SrPd2In2 intermetallic (space group P4/nmm, no. 129)
functional: r2SCAN meta-GGA
bandwidth of hyperbolic dispersion: 0.00 eV
absorptive part ε2 of the interband dielectric function averaged from 800 to 2500 nm: 40

Pd6InTe2 (space group P-62m)
functional: r2SCAN meta-GGA
Re(ε) at 633 nm: -5.5
imaginary part of the dielectric function at 633 nm: 22

MgAg2SiTe4 (space group I-42m, no. 121), n-type conduction
functional: HSE06 + SOC
(S²σ/τ)_max at room temperature: 5.2 ×10¹⁰ W/(m K² s)
(S²σ/τ)_max at T = 600 K: 16 ×10¹⁰ W/(m K² s)
(S²σ/τ)_max at T = 900 K: 29 ×10¹⁰ W/(m K² s)

BaIr2Zn5 (space group Immm)
functional: r2SCAN meta-GGA
lightness (L*): 81
CIE a*: -4
colour coordinate b*: 4
CIELAB chroma: 5

Fe (110) contact to 1L phosphorene
functional: r²SCAN+rVV10 with HSE06 band edges
remark: the sheet didn't stay whole; this method failed a lab check: a barrier's change between two contacts, against spectra
electron injection barrier: 0.626 eV
hole injection barrier: 0.892 eV

Sr2CoSbO6 (space group C2/m)
functional: r²SCAN+U
average volume per atom: 12.4 Å³ per atom

barium gold zinc germanide BaAuZn2Ge (space group I4mm, no. 107), (110) facet
functional: r2SCAN meta-GGA
E_surf: 0.75 J/m^2

lithium orthogermanate (space group Cmcm, no. 63), Ge-site vacancy (VGe)
functional: r²SCAN with HSE06 band edges
remark: further charges may be stable
zero-phonon line (ZPL) for hole capture at q = -2: 3.40 eV
lattice relaxation energy for hole capture by the -2 charge state: 1.15 eV
Eem (radiative h⁺ capture, initial charge -2): 2.25 eV
full width at half maximum of the emission band at room temperature for hole capture at charge -2: 0.66 eV

Re2Os4Ir intermetallic (space group P63/mmc, no. 194)
functional: r2SCAN meta-GGA
average volume per atom: 14.2 Å³ per atom

CdPb2O2Br2 (space group C2/m, no. 12), at 300 K
functional: r²SCAN+rVV10
median group velocity of heat-carrying phonons along the direction of lowest thermal conductivity: 1.1 km s⁻¹
median lifetime of heat-carrying phonons along the direction of lowest thermal conductivity: 30 ps

barium platinum iridium oxide Ba2Pt3IrO12 (space group C2/m, no. 12)
functional: r2SCAN meta-GGA
calculated fundamental gap including spin–orbit effects: 0.00 eV

potassium yttrium fluoride KY3F10 (space group Fm-3m, no. 225), interstitial F (F_i)
functional: r²SCAN with HSE06 band edges
emission FWHM at room temperature for electron capture in charge state 0: 0.87 eV

La2AgGa (space group Fm-3m)
functional: r2SCAN meta-GGA
bulk modulus: 54 GPa

wolframite indium tantalate (space group P2/c, no. 13)
functional: r2SCAN meta-GGA
average volume per atom: 12.1 Å³ per atom
observed: volume 11.98 Å³/atom (diffraction)

V2TiMoS8 (space group Pmm2), P substituting for S (next to 2 Mo and 1 V), 6.25% P
functional: PBEsol+DMFT
maximum PM-phase persistent d-shell moment: 0.672 Bohr magnetons
maximum instantaneous local moment of a d shell: 1.837 Bohr magnetons

CsBrF2 (space group R-3m, no. 166)
functional: DFT-LDA
directional harmonic mean hole mass ⟨1/mh*⟩⁻¹: 2.392 m_e

VCu intermetallic (space group P4/mmm, no. 123)
functional: WC
average DOS within approximately ±0.2 eV of the Fermi level: 1.098 states/eV per atom
average band velocity magnitude at EF: 4.028 10⁵ m/s

magnesium cadmium palladium silicide MgCdPd3Si (space group R3m, no. 160), +1.6% uniaxial strain along [1-100]
functional: HSE06 hybrid DFT
average volume per atom: 16.3 Å³ per atom

Fe2OF2 (space group C2/c, no. 15)
functional: r²SCAN+U
max. atomic-sphere spin moment ms: 3.40 Bohr magnetons
average spin splitting in the highest 1 eV of occupied states: 0.026 eV
average spin splitting in the lowest 1 eV of unoccupied states: 0.052 eV
ΔE (lowest non-altermagnetic order minus lowest altermagnetic order): 4.8 meV per magnetic atom

barium sulfide Ba2S3 (space group I41md, no. 109)
functional: HSEsol
calculated smallest direct band-gap energy Eg,dir: 2.53 eV
calculated fundamental gap including spin–orbit effects: 2.52 eV
ρ: 4.43 g/cm3
E_hull (compound itself excluded from the hull): 44 meV/atom
observed: density 4.13 g/cm³ (single crystal, X-ray density, X-ray diffraction)

gallium aluminum nitride GaAl3N4 (space group Pm, no. 6)
functional: HSE06 hybrid DFT
calculated smallest direct band-gap energy Eg,dir: 4.93 eV
observed: Al0.75Ga0.25N (alloy, wurtzite, P63mc): band gap 5.25 eV (film, 300 K, deep-UV photoluminescence)

Y3Mg3IrCuAg (space group P-6)
functional: r2SCAN meta-GGA
bulk modulus: 67 GPa

calcium zirconium fluoride Ca2ZrF8 (space group I-42m, no. 121)
functional: r2SCAN meta-GGA
abs(CQ) for Zr: 37.8 MHz
highest NQR transition frequency for Zr: 11.3 MHz

Rb6OsF12 (space group R-3)
functional: r2SCAN meta-GGA
average net Bader charge per Rb atom: 0.91 e
average net Bader charge per Os atom: 2.76 e
average net Bader charge per F atom: -0.69 e